Simulation summary

Fe$_3$S (iron sulfide) in I-4, No. 82 / DFT (r2SCAN) / average Bader charge of Fe 0.42 e / average Bader charge of S -1.25 e
VZn3 in P63/mmc / DFT (PBEsol) / cell volume per atom 13.5 Å3/atom [observed: VZn3 (Pm-3m): volume 14.24 Å³/atom (diffraction)]
BaYNaTe$_3$ (barium yttrium sodium telluride) in Cmcm, No. 63, using the BaYAgTe$_3$ cell parameters / hybrid DFT (HSE06) / computed minimum direct energy gap 1.659 eV
ScNbPd$_2$Sn$_2$ intermetallic in Pmn2$_1$, No. 31, at a temperature of 600 K / DFT (r2SCAN) / cubic force at classical thermal amplitudes (% of harmonic) 22 / percent of heat-carrying phonon scattering due to four-phonon processes 6 / percentage contribution of tunneling to thermal conductivity 3
C$_5$H$_7$N$_5$O$_2$S in P2$_1$/c, No. 14 / r2SCAN+rVV10 / average Bader charge of C 0.36 e / average Bader charge of H 0.06 e / average Bader charge of O -1.36 e / average Bader charge of N -0.63 e / average Bader charge of S 3.63 e
LaAu$_2$InAl intermetallic in P4/nmm, No. 129 / DFT (r2SCAN) / In quadrupolar coupling constant C$_Q$ (absolute value) 104 MHz / frequency of the uppermost In NQR line 17.3 MHz / EFG V$_{zz}$ (Al) -0.34 ×10²¹ V/m² / (V$_{xx}$ − V$_{yy}$)/V$_{zz}$ at the Al site 0.00 / Al quadrupolar coupling constant C$_Q$ (absolute value) 1.21 MHz / frequency of the uppermost Al NQR line 0.362 MHz
sulphuric acid in C2/c, No. 15, at 1.5 GPa / r2SCAN+D3(BJ) (remark: doubtful) / cell volume per atom 9.8 Å3/atom [observed: H2SO4 (C2/c) at ambient pressure: volume 11.15 Å³/atom (diffraction)]
TaW$_4$CrN$_6$ (tantalum tungsten chromium nitride) in P-6m2, No. 187 / DFT (r2SCAN) / crystallographic density D$_x$ 14.15 g cm⁻³ / mean nearest-neighbour distance 2.171 Å / unit cell dimension a 2.889 Å / unit-cell edge length c 17.08 Å / average Cr-site bond length (6 nearest neighbors) 2.233 Å
cubic SrF$_2$(110) on top of cubic PbS(110), lattice match 4 / r2SCAN+rVV10 / work of interfacial separation 0.590 J/m^2 / d$_{min}$ (film–substrate) 2.79 Å / interface dipole potential -0.980 eV
Dy1 I1 Na2 O6 in P2$_1$/c, No. 14 / r2SCAN shifted to the HSE06 gap (remark: 4f levels left out) / lowest photon energy with direct absorption coefficient α$_{dir}$ ≥ 1 μm⁻¹ 5.00 eV / computed blueshift of the absorption onset from the bandgap 0.35 eV / lowest photon energy with direct absorption coefficient α$_{dir}$ ≥ 10 μm⁻¹ 5.72 eV / direct absorption coefficient at 589 nm 0.00 per μm / η$_{max}$ of an ideal 0.5 μm thick solar cell (direct transitions only) 0.0 %
Hf$_2$V$_3$Mn intermetallic in R-3m, No. 166 / DFT (r2SCAN) / real part of the dielectric function at 633 nm -4.8 / imaginary permittivity ε″ at 633 nm 35
ZrCu$_2$Zn intermetallic in Fm-3m, No. 225 / DFT (r2SCAN) / free-carrier plasma frequency 4.5 eV / root-mean-square Fermi velocity 0.60 ×10⁶ m/s / Allen–Dynes logarithmically averaged phonon energy 11 meV / coupling-weighted RMS phonon energy 15 meV / EPC constant λ × second moment of the phonon energy ⟨ω²⟩ 74 meV² / phonon energy at which the cumulative electron-phonon coupling λ(ω) reaches half its total 9.7 meV
trigonal Te(10-10) on top of rhombohedral Sb$_2$Te$_3$(0001) / r2SCAN+rVV10 / work of interfacial separation 0.25 J/m^2 / d$_{min}$ (film–substrate) 3.41 Å / interface dipole potential 0.04 eV
K$_2$Fe(SeO$_4$)$_2$·2H$_2$O in P-1, No. 2 / r2SCAN+U / computed electronic band gap 2.48 eV
TlFeBr$_3$ (thallium iron bromide) in Pnma, No. 62 / hybrid DFT (HSE06) / computed electronic band gap 3.31 eV
Al1 Cs1 In1 Rb1 Se4 in P4/nbm, No. 125 / r2SCAN+rVV10 / cell volume per atom 30.0 Å3/atom
As3 Sb1 Si2 Zn2 in C2, No. 5, Fe$_\text{Zn}$ defect, in the growth environment that most promotes this defect / r2SCAN with HSE06 band edges / formation energy at the VBM for charge state +2 2.49 eV / formation energy at the VBM for charge state +1 1.64 eV / formation energy at the VBM for charge state 0 1.71 eV / formation energy at the VBM for charge state -1 2.65 eV / formation energy at the VBM for charge state -2 4.68 eV
anduoite (ruthenium diarsenide), valence-band holes / HSE06 + spin-orbit coupling / S at carrier concentration 1e+18 cm⁻³ and T = 900 K 596 uV/K / S at carrier concentration 1e+19 cm⁻³ and T = 900 K 525 uV/K / S at carrier concentration 1e+20 cm⁻³ and T = 900 K 335 uV/K / S at carrier concentration 1e+21 cm⁻³ and T = 900 K 175 uV/K
MoNiRu intermetallic in P-6m2, No. 187 / SCAN+rVV10 / cell volume per atom 13.2 Å3/atom
thallous molybdate in C2, No. 5 / DFT (r2SCAN) / electron effective mass 2.70 m0
Cl6 Li1 Rb1 Te1 in P312, No. 149 / r2SCAN+D3(BJ) / lowest optical phonon frequency at Γ (imaginary shown as negative) 43.79 cm⁻¹ / ⟨ε$_∞$⟩ 3.012 / isotropically averaged refractive index n(λ → ∞) 1.736 / extraordinary minus ordinary refractive index -0.128
gallium orthotantalate in Pbcn, No. 60 / DFT (r2SCAN) / a-axis hole mass m$_h$,a 1.6 m0 / hole effective mass along [001] 1.8 m0 / effective mass of holes in the b direction 4.2 m0
In2 Sb1 Se1 in P4/mmm, No. 123 / r2SCAN+rVV10 / shear modulus G 32.7 GPa / modulus of elasticity in tension 83.5 GPa / Poisson ratio 0.27 / crystallographic density D$_x$ 6.85 g cm⁻³ / inverse volume compressibility 61.7 GPa / universal anisotropy index (5G_V/G$_R$ + K$_V$/K$_R$ − 6) 0.52
C$_2$H$_5$N$_3$NaO$_4$PS in P-1, No. 2 / r2SCAN+rVV10 and r2SCAN / Fröhlich α (electrons) 6.11 / valence-band Fröhlich constant 14.1 / effective LO phonon energy ħω_LO 59 meV